DFT results

RbAlF4 (space group Cmcm) was studied in r²SCAN, where its mass per unit volume equals 3.52 g/cm3 and its crystal binding energy relative to isolated atoms equals 4.94 eV per atom.

Pb2HfTiO6 (space group P4mm) was studied in MACE-MPA-0 (machine-learned potential), where its softest optical mode frequency at q = 0 (negative if unstable) equals -92.91 cm^-1.

Pb7S2I10 (space group Pm) was studied in GGA-PBE, where its mass per unit volume equals 5.65 g/cm3, its energy relative to competing phases equals 45 meV atom⁻¹ and its crystal binding energy relative to isolated atoms equals 2.70 eV per atom.

LuYO3 (space group R3c) was studied in r2SCAN+rVV10, where its E_f equals -3.88 eV per atom.

Sb substituting for Te (4-fold site) in a sheet of LaTe3 (1 in 24) was studied in r²SCAN (remark: doubtful), where its WF equals 5.68 eV.

Within r²SCAN, the (130) HfTiZnN surface (space group Cmcm) is found to have a surface energy σ of 2.06 J m⁻².

rutile GeO2 was studied in r²SCAN, where its theoretical Eg^dir equals 2.196 eV. When it is measured, the band gap is 4.68 eV (rutile).

Rh2Ge3Te3 (space group R-3) was studied in r²SCAN, where its mass per unit volume equals 7.35 g/cm3, its crystal binding energy relative to isolated atoms equals 4.05 eV per atom and its density of states at the Fermi energy equals 0.01 per eV per atom.

CaBeF4 (space group I41/amd) was studied in HSE, where its theoretical band gap Eg equals 10.26 eV.

Within r²SCAN, ScNbNi2Sn2 (space group R3m) is found to have a mass per unit volume of 7.48 g/cm3 and a crystal binding energy relative to isolated atoms of 4.96 eV per atom.

SnSi2GeO8 (space group P-1) was studied in PBE0, where its theoretical Eg^dir equals 5.271 eV.

Within PET-OMAD-S (machine-learned potential), rock-salt NaF (space group Fm-3m) is found to have a volume of 12.6 Å³/atom. Experiment gives it a volume of 12.49 Å³/atom (341 K, diffraction).

Within HSE, CsPdPSe4 (space group I4/mcm) is found to have a theoretical band gap Eg of 2.28 eV.

AlSbO4 (space group P-421m) was studied in r²SCAN, where its mass per unit volume equals 5.76 g/cm3, its energy relative to competing phases equals -106 meV atom⁻¹ and its crystal binding energy relative to isolated atoms equals 5.23 eV per atom.

Within r2SCAN+rVV10, PbMnO3 (space group Pm-3m) is found to have a mass per unit volume of 9.28 g/cm3, an energy relative to competing phases of 97 meV atom⁻¹ and a crystal binding energy relative to isolated atoms of 4.73 eV per atom.

Within r²SCAN, Mn2Pd3As (space group P-3m1) is found to have a volume of 15.2 Å³/atom.